Task: estimate the DFT-PBEsol result for Ca2Zn3 (P-3m1).
Answer: lowest optical phonon at the zone centre (negative if imaginary) 64.32 cm⁻¹, resistivity from phonons at 300 K (in the basal plane) 15.03 μΩ cm, resistivity from phonons at 300 K (along c) 22.81 μΩ cm, electron-phonon coupling constant λ 0.358 and electrons' mean free path at 300 K 8.644 nm

Task: estimate the DFT-r2SCAN result for AlPS4 (I-4).
Answer: electron density of states mass 0.92 m_e, effective density of conduction states at 300 K 2.2e+19 per cm³, distance to the next conduction band 1.19 eV, hole mass 1.4 m_e, hole density of states mass 3.1 m_e and effective density of valence states at 300 K 1.4e+20 per cm³

Q: What does TASK give for AlInO2 (Fd-3m)?
A: The computed excess of the least direct gap over the band gap in TASK is 0.27 eV.

Task: estimate the DFT-PBEsol result for alpha-As2BaZn2.
Answer: computed least direct gap 0.14 eV

Q: What does DFT-r2SCAN give for GeIrTi (Ima2)?
A: The density is 11.5 g/cm³.

Q: What does r2SCAN+rVV10 give for BeIrSbTe2 (Pca2_1)?
A: The energy of formation is -0.4 eV/atom.

Q: What does DD-RSH-CAM give for a substitutional ruthenium impurity at the zirconium site in O2Zr (P4_2/nmc) (remark: further charges may be stable)?
A: The transition level above valence band (+4/+1) is 1.56 eV, the transition level below conduction band (+4/+1) is 5.10 eV, the transition level above valence band (+1/0) is 3.00 eV, the transition level below conduction band (+1/0) is 3.66 eV, the transition level above valence band (0/-1) is 3.10 eV and the transition level below conduction band (0/-1) is 3.56 eV.

Q: What does PBEsol+D3 give for KLi2Sb (Pmmn)?
A: The hole mass (harmonic mean over directions) is 0.340 m_e.

Q: What does DFT-r2SCAN give for P6Sc5Zr (C2/m)?
A: The interband ε2 (3 eV) is 12 and the interband ε2 (5 eV) is 10.

Task: estimate the r2SCAN+U result for Ag4Cu2F9 (C2/c).
Answer: nearest neighbours (Cu–F) 1.87 Å and nearest neighbours (Ag–F) 2.19 Å

Q: What does DFT-r2SCAN give for Ba2CaO6U (P2_1/c) (at a temperature of 300 K)?
A: The median free path (heat carriers) is 11 nm, the median speed (heat carriers) is 2.3 km/s and the median lifetime (heat carriers) is 5.0 ps.

Task: estimate the DFT-r2SCAN result for C2OTi3 (C2/m).
Answer: permittivity at 633 nm (ε1) 0.17 and permittivity at 633 nm (ε2) 6.0

Q: What does r2SCAN+rVV10 with HSE06 band edges give for a substitutional aluminum impurity at the magnesium site in CdMgSe2 (P-4m2) (remark: further charges may be stable)?
A: The transition level above valence band (+1/0) is 2.46 eV and the transition level below conduction band (+1/0) is 0.04 eV.

Task: estimate the r2SCAN+rVV10 result for SrS(100) on a Si(100) substrate, fit 3.
Answer: shortest distance across 2.26 Å and interface dipole -2.02 eV

Q: What does r2SCAN+rVV10 give for terlinguaite (ClHg2O)?
A: The electron mass within layers is 0.51 m_e, the electron density of states mass is 1.7 m_e, the effective density of conduction states at 300 K is 5.7e+19 per cm³, the distance to the next conduction band is 0.00 eV, the hole mass is 1.4 m_e and the hole mass within layers is 1.2 m_e.

Task: estimate the MACE-MPA-0 (machine-learned potential) result for Br2Cs4O (I4/mmm).
Answer: elastic constant C11 27.67 GPa, elastic constant C12 3.75 GPa, elastic constant C13 3.97 GPa, elastic constant C33 16.67 GPa, elastic constant C44 -0.17 GPa and highest zone-centre vibration of the computed cell 189.2 cm⁻¹

Task: estimate the r2SCAN with spin–orbit coupling result for B4Ir4Y (P4_2/n) (remark: The undoped crystal's own electrons and holes change the coefficient by 10 μV/K or more up to 10²¹ per cm³ at 300 K, up to 10²¹ at 600 K and up to 10²¹ at 900 K, and the second set's often at heavier doping and lower temperature too. Those values hang on the overlap, and on giving electrons and holes the same relaxation time. r2SCAN can close a real gap. HSE06 gives these bands no gap).
Answer: undoped Seebeck coefficient (300 K) 9 μV/K, undoped Seebeck coefficient (600 K) 10 μV/K and undoped Seebeck coefficient (900 K) 13 μV/K

Q: What does DFT-r2SCAN give for YScRuPt (F-43m)?
A: The states at the Fermi level per eV per atom of its element (Y 4d) is 0.22, the states at the Fermi level per eV per atom of its element (Sc 3d) is 0.23, the states at the Fermi level per eV per atom of its element (Ru 4d) is 0.37 and the states at the Fermi level per eV per atom of its element (Pt 5d) is 0.27.

Task: estimate the DFT-r2SCAN result for Ba2NO3Ta (Cmcm).
Answer: volume 16 Å³/atom

Task: estimate the DFT-r2SCAN result for C8Nb7V (Fm-3m).
Answer: density 7.50 g/cm³, energy above competing phases 36 meV/atom, cohesive energy 7.52 eV/atom and states at Fermi level 0.34 per eV per atom

Task: estimate the DFT-r2SCAN result for CaIr4Mg8 (I4/mmm).
Answer: field gradient Vzz (Ca) 0.75 ×10²¹ V/m², field gradient's asymmetry (Ca) 0.00, quadrupole coupling size (Ca) 0.737 MHz and highest NQR line (Ca) 0.158 MHz

Task: estimate the AM05 result for Sn3P4 (P-43m) (+1.6% biaxial strain in the (111) plane).
Answer: computed smallest direct gap 0.747 eV

Task: estimate the r2SCAN+rVV10 result for AuGaSe2 (Cc).
Answer: bulk over shear modulus 2.02, longitudinal sound speed 2.82 km/s, transverse sound speed 1.54 km/s, mean sound speed 1.72 km/s, Debye temperature 178 K and minimum lattice thermal conductivity 0.40 W/(m K)

Q: What does DFT-r2SCAN give for Al2B2EuO7 (R32)?
A: The electron density of states mass is 0.35 m_e, the effective density of conduction states at 300 K is 5.2e+18 per cm³, the distance to the next conduction band of its spin is 1.99 eV, the distance to the conduction bottom of the other spin is 0.11 eV and the distance to the next valence band of its spin is 0.00 eV.

Task: estimate the DFT-r2SCAN result for CaIrSc (P4/nmm).
Answer: shear modulus 27 GPa and Young's modulus 71 GPa

Task: estimate the HSE06+D3(BJ) result for BiS2 (C2/m).
Answer: computed band gap 1.7 eV
As measured, it has an optical gap of 1.1 eV (at an unstated temperature, by UV-Vis-NIR spectroscopy).

Task: estimate the DFT-HSE06 result for Ba3Gd4O9 (R32).
Answer: computed least direct gap 4.60 eV and computed band gap with spin-orbit coupling 4.54 eV

Q: What does DFT-r2SCAN give for Ca2IrMgO6 (C2/m)?
A: The energy of formation is -2.3 eV/atom.

Task: estimate the r2SCAN+U result for AcBaCrO4 (I4mm).
Answer: energy above hull 0.0 meV/atom, density 7.77 g/cm³ and formation energy with spin-orbit coupling -3.102 eV/atom

Task: estimate the r2SCAN shifted to the HSE06 gap with spin–orbit coupling result for FrTlI2 (R-3m).
Answer: refractive index at 589 nm (across c) 2.13 and refractive index at 589 nm (along c) 2.09

Task: estimate the DFT-PBEsol result for AgIn2NiPd (P3m1).
Answer: density of states within about 0.4 eV of the Fermi level 0.491 states/eV per atom

Q: What does r2SCAN+rVV10 give for Ba2GaBiSb (Pmmn)?
A: The unscreened plasma energy of free electrons is 3.12 eV, the least unscreened plasma energy over polarisations is 0.97 eV, the lowest plasmon is 10.14 eV, the sunlight absorbed by an opaque piece is 61 %, the daylight through a 10 nm film is 43 % and the width of hyperbolic range is 0.72 eV.